DFT results

triclinic C₇H₈AgN₃O₄ (space group No. 2)
functional: r2SCAN+rVV10
electron mass (at 18° from [1−10]): 3.8 m_e
electron mass (at 7° from [111]): 5.1 m_e
electron mass (at 14° from [10−1]): 6.1 m_e

orthorhombic BiAsO₃ (space group No. 19)
functional: DFT-HSE06
calculated band gap: 3.64 eV

tetragonal ordered Mg₀.₅Hg₀.₂₅Zn₀.₂₅Se (space group No. 121), substitutional fluorine on the selenium site
functional: r2SCAN+rVV10 with HSE06 band edges
remark: further charges may be stable
transition level above valence band (+1/-1): 1.71 eV
transition level below conduction band (+1/-1): 0.42 eV

rhombohedral Bi₆MnSe₁₀ (space group No. 166)
functional: r2SCAN+rVV10
vibrational free energy (50 K): 18 meV/atom
vibrational free energy (100 K): 11 meV/atom
vibrational free energy (200 K): -18 meV/atom
vibrational free energy (298 K): -59 meV/atom
vibrational free energy (600 K): -230 meV/atom
vibrational free energy (1000 K): -515 meV/atom

monoclinic Ba₂In₂Al (space group No. 12)
functional: DFT-r2SCAN
interband ε2 (3 eV): 12
interband ε2 (5 eV): 4.2

Hf4TiIn3 (space group P4/mmm)
functional: DFT-r2SCAN
interband ε2 (0.5 eV): 62
interband ε2 (0.75 eV): 35
interband ε2 (1 eV): 23
interband ε2 (1.25 eV): 26
interband ε2 (1.5 eV): 26
interband ε2 (2 eV): 17

monoclinic Ir₂In₉ (space group No. 14)
functional: DFT-r2SCAN
resistivity times mean free path along worst axis: 48.2 ×10⁻¹⁶ Ω m²

hexagonal Zr₅AlSn₃ (space group No. 193)
functional: DFT-r2SCAN
resistivity at 300 K (a): 140 μΩ cm
resistivity at 300 K (c): 34 μΩ cm

orthorhombic ordered AsTe₀.₅S₀.₅ (space group No. 44)
functional: HISS
calculated band gap by HISS: 0.13 eV
calculated excess of the least direct gap over the band gap by HISS: 0.00 eV

monoclinic Na₃FeO₃ (space group No. 14)
functional: r2SCAN+U
energy above hull: 0.0 meV/atom
density: 3.04 g/cm³

Sr6IrZn (space group C2/m)
functional: r2SCAN+rVV10
interband ε2 (3 eV): 3.6
interband ε2 (5 eV): 2.2

rhombohedral NaCeON (space group No. 166)
functional: DFT-r2SCAN
energy of formation: -1.91 eV/atom

monoclinic CoAsP (space group No. 4)
functional: DFT-r2SCAN
elastic constant (C46): -31.9 GPa

monoclinic U₆O₁₁ (space group No. 8)
functional: r2SCAN+U
volume: 14.8 Å³/atom

MoSeBr (space group F-43m)
functional: DFT-HSE06
calculated least direct gap: 1.69 eV
calculated band gap with spin-orbit coupling: 1.62 eV

α-Si3N4 (space group P31c), +4.5% shear strain between [0001] and [11-20]
functional: DFT-PBEsol
lowest optical phonon at the zone centre (negative if imaginary): 189.6 cm⁻¹
mean electronic relative permittivity: 4.346
long-wavelength refractive index (mean over directions): 2.085
experimental value: unstrained Si3N4 (P63/m): electronic permittivity 4; unstrained Si3N4 (α, P31c): refractive index 2.1 (single crystal)